r²SCAN shifted to the HSE06 gap run on strontium tungsten oxide (Sr7W4O19) [C2/m] finished: n(0) = 2.09, high-frequency dielectric constant = 4.35, n(589 nm) = 2.14, double refraction at long wavelengths = 0.064, birefringence (λ = 589 nm) = 0.069, Abbe value = 27
r²SCAN shifted to the HSE06 gap + SOC run on cesium rubidium platinum hydride (CsRbPtH2) [R3m] finished: n(0) = 1.91, high-frequency dielectric constant = 3.65, n(589 nm) = 2.04, double refraction at long wavelengths = 0.111, birefringence (λ = 589 nm) = 0.184, Abbe value = 7.9
r²SCAN+rVV10 shifted to the HSE06 gap run on germanium monosulfide [P4/m] finished: n(0) = 2.82, high-frequency dielectric constant = 7.98, n(589 nm) = 3.26, double refraction at long wavelengths = 0.094, birefringence (λ = 589 nm) = 0.302, direct-transition absorption onset at α = 1 × 10⁴ cm⁻¹ = 2.20 eV [experiment: GeS (Pnma): refractive index = 3.267 (at 589 nm), electronic permittivity = 14.8 (along c)]
r²SCAN shifted to the HSE06 gap run on Y(CH3ON)2(HCO2)3 [C2] finished: n(0) = 1.60, high-frequency dielectric constant = 2.56, n(589 nm) = 1.62, double refraction at long wavelengths = 0.041, birefringence (λ = 589 nm) = 0.043, Abbe value = 51
r²SCAN+rVV10 shifted to the HSE06 gap run on PuIBrF [R3m] finished: n(0) = 1.99, high-frequency dielectric constant = 3.96, n(589 nm) = 2.06, double refraction at long wavelengths = 0.017, birefringence (λ = 589 nm) = 0.026, direct-transition absorption onset at α = 1 × 10⁴ cm⁻¹ = 2.69 eV
r²SCAN shifted to the HSE06 gap + SOC run on cesium potassium thallium bromide (Cs2K3TlBr6) [C2/m] finished: n(0) = 1.72, high-frequency dielectric constant = 2.94, n(589 nm) = 1.75, double refraction at long wavelengths = 0.015, birefringence (λ = 589 nm) = 0.018, Abbe value = 25
r²SCAN shifted to the HSE06 gap run on NaAg(NO2)2 [Fdd2] finished: n(0) = 1.72, high-frequency dielectric constant = 2.95, n(589 nm) = 1.76, double refraction at long wavelengths = 0.399, birefringence (λ = 589 nm) = 0.447, Abbe value = 21
r²SCAN shifted to the HSE06 gap run on HeZn6O6 [Pm-3] finished: n(0) = 1.78, high-frequency dielectric constant = 3.19, n(589 nm) = 1.84, Abbe value = 15, direct-transition absorption onset at α = 1 × 10⁴ cm⁻¹ = 3.06 eV, calculated E_onset − Eg = 0.00 eV
r²SCAN+rVV10 shifted to the HSE06 gap run on Pa2ICl8 [C2/m] finished: n(0) = 2.19, high-frequency dielectric constant = 4.79, n(589 nm) = 1.85, double refraction at long wavelengths = 0.791, birefringence (λ = 589 nm) = 0.365, direct-transition absorption onset at α = 1 × 10⁴ cm⁻¹ = 0.86 eV
r²SCAN+rVV10 shifted to the HSE06 gap run on cesium gold arsenide (CsAu2As) [Cmcm] finished: n(0) = 2.78, high-frequency dielectric constant = 7.74, n(589 nm) = 3.30, double refraction at long wavelengths = 0.794, birefringence (λ = 589 nm) = 1.539, direct-transition absorption onset at α = 1 × 10⁴ cm⁻¹ = 1.67 eV
r²SCAN+rVV10 shifted to the HSE06 gap run on Mg2Sn2AsP3 [C2] finished: n(0) = 2.91, high-frequency dielectric constant = 8.44, n(589 nm) = 3.42, double refraction at long wavelengths = 0.040, birefringence (λ = 589 nm) = 0.059, direct-transition absorption onset at α = 1 × 10⁴ cm⁻¹ = 2.02 eV
r²SCAN shifted to the HSE06 gap run on Cs2CeTe3O12 [R-3m] finished: n(0) = 1.87, high-frequency dielectric constant = 3.50, n(589 nm) = 1.92, double refraction at long wavelengths = 0.051, birefringence (λ = 589 nm) = 0.059, Abbe value = 25
r²SCAN+rVV10 shifted to the HSE06 gap run on C6H15N3O9 [P21] finished: n(0) = 1.60, high-frequency dielectric constant = 2.56, n(589 nm) = 1.61, double refraction at long wavelengths = 0.050, birefringence (λ = 589 nm) = 0.054, Abbe value = 58
r²SCAN+rVV10 shifted to the HSE06 gap run on Tl2NbI4Br2 [C2/m] finished: n(0) = 2.43, high-frequency dielectric constant = 5.92, n(589 nm) = 2.71, double refraction at long wavelengths = 0.095, birefringence (λ = 589 nm) = 0.163, direct-transition absorption onset at α = 1 × 10⁴ cm⁻¹ = 1.62 eV
r²SCAN shifted to the HSE06 gap run on La2Ag2O2SeS [P4mm] finished: n(0) = 2.51, high-frequency dielectric constant = 6.30, n(589 nm) = 2.71, double refraction at long wavelengths = 0.015, birefringence (λ = 589 nm) = 0.014, direct-transition absorption onset at α = 1 × 10⁴ cm⁻¹ = 2.29 eV
r²SCAN shifted to the HSE06 gap run on Na10O3Cl4 [I4/mmm] finished: n(0) = 1.59, high-frequency dielectric constant = 2.54, n(589 nm) = 1.63, double refraction at long wavelengths = 0.001, birefringence (λ = 589 nm) = 0.000, Abbe value = 24
r²SCAN shifted to the HSE06 gap run on CrCmS3 [Pnma] finished: n(0) = 3.16, high-frequency dielectric constant = 9.98, n(589 nm) = 3.85, double refraction at long wavelengths = 0.168, birefringence (λ = 589 nm) = 0.285, direct-transition absorption onset at α = 1 × 10⁴ cm⁻¹ = 1.73 eV
r²SCAN+rVV10 shifted to the HSE06 gap run on C16H15NO5S [P-1] finished: n(0) = 1.76, high-frequency dielectric constant = 3.11, n(589 nm) = 1.82, double refraction at long wavelengths = 0.216, birefringence (λ = 589 nm) = 0.242, Abbe value = 18
r²SCAN shifted to the HSE06 gap run on Y5Si3N9 [Cmce] finished: n(0) = 2.42, high-frequency dielectric constant = 5.83, n(589 nm) = 2.52, double refraction at long wavelengths = 0.065, birefringence (λ = 589 nm) = 0.079, Abbe value = 18
r²SCAN shifted to the HSE06 gap run on lithium thallium indium oxide (Li3TlIn2O6) [C2/m] finished: n(0) = 2.01, high-frequency dielectric constant = 4.03, n(589 nm) = 2.07, double refraction at long wavelengths = 0.060, birefringence (λ = 589 nm) = 0.060, Abbe value = 21
r²SCAN shifted to the HSE06 gap run on BaLuSi4N7 [P63mc] finished: n(0) = 2.16, high-frequency dielectric constant = 4.67, n(589 nm) = 2.21, double refraction at long wavelengths = 0.009, birefringence (λ = 589 nm) = 0.012, Abbe value = 35
r²SCAN shifted to the HSE06 gap run on RbYb(SO4)2 [P2/c] finished: n(0) = 1.58, high-frequency dielectric constant = 2.50, n(589 nm) = 1.59, double refraction at long wavelengths = 0.055, birefringence (λ = 589 nm) = 0.060, Abbe value = 64
r²SCAN shifted to the HSE06 gap run on potassium manganese phosphide (KMnP) [P4/nmm] finished: n(0) = 2.65, high-frequency dielectric constant = 7.00, n(589 nm) = 3.24, double refraction at long wavelengths = 0.255, birefringence (λ = 589 nm) = 0.616, direct-transition absorption onset at α = 1 × 10⁴ cm⁻¹ = 2.08 eV
r²SCAN+U shifted to the HSE06 gap run on Na3Fe(SO4)3 [R-3] finished: n(0) = 1.64, high-frequency dielectric constant = 2.69, n(589 nm) = 1.67, double refraction at long wavelengths = 0.006, birefringence (λ = 589 nm) = 0.012, Abbe value = 25
r²SCAN shifted to the HSE06 gap run on CsHSeO3 [P-1] finished: n(0) = 1.69, high-frequency dielectric constant = 2.85, n(589 nm) = 1.71, double refraction at long wavelengths = 0.100, birefringence (λ = 589 nm) = 0.109, Abbe value = 44
r²SCAN shifted to the HSE06 gap run on Ca4PdO6 [R-3c] finished: n(0) = 2.12, high-frequency dielectric constant = 4.51, n(589 nm) = 2.21, double refraction at long wavelengths = 0.035, birefringence (λ = 589 nm) = 0.040, Abbe value = 17
r²SCAN shifted to the HSE06 gap run on Li2CdP4O12 [Pnma] finished: n(0) = 1.59, high-frequency dielectric constant = 2.54, n(589 nm) = 1.61, double refraction at long wavelengths = 0.026, birefringence (λ = 589 nm) = 0.026, Abbe value = 79
r²SCAN shifted to the HSE06 gap run on copper ruthenium tantalum oxide (CuRuTaO6) [P42nm] finished: n(0) = 3.49, high-frequency dielectric constant = 12.2, n(589 nm) = 1.84, double refraction at long wavelengths = 0.239, birefringence (λ = 589 nm) = 0.729, direct-transition absorption onset at α = 1 × 10⁴ cm⁻¹ = 1.63 eV
r²SCAN shifted to the HSE06 gap + SOC run on CsBi2CuS4 [Cmc21] finished: n(0) = 3.50, high-frequency dielectric constant = 12.3, n(589 nm) = 3.98, double refraction at long wavelengths = 0.279, birefringence (λ = 589 nm) = 0.364, direct-transition absorption onset at α = 1 × 10⁴ cm⁻¹ = 0.86 eV
r²SCAN+U shifted to the HSE06 gap run on cerium manganese tin oxide (CeMn2SnO6) [R3] finished: n(0) = 2.13, high-frequency dielectric constant = 4.55, n(589 nm) = 2.29, double refraction at long wavelengths = 0.056, birefringence (λ = 589 nm) = 0.075, direct-transition absorption onset at α = 1 × 10⁴ cm⁻¹ = 2.62 eV
r²SCAN+U shifted to the HSE06 gap run on K2MnF5·H2O [P21/m] finished: n(0) = 1.45, high-frequency dielectric constant = 2.11, n(589 nm) = 1.46, double refraction at long wavelengths = 0.037, birefringence (λ = 589 nm) = 0.040, Abbe value = 64 [experiment: refractive index = 1.405 (single crystal, at 620 nm, least principal value)]
r²SCAN+U shifted to the HSE06 gap run on vanadyl selenite [P21/c] finished: n(0) = 2.02, high-frequency dielectric constant = 4.08, n(589 nm) = 2.07, double refraction at long wavelengths = 0.146, birefringence (λ = 589 nm) = 0.157, Abbe value = 28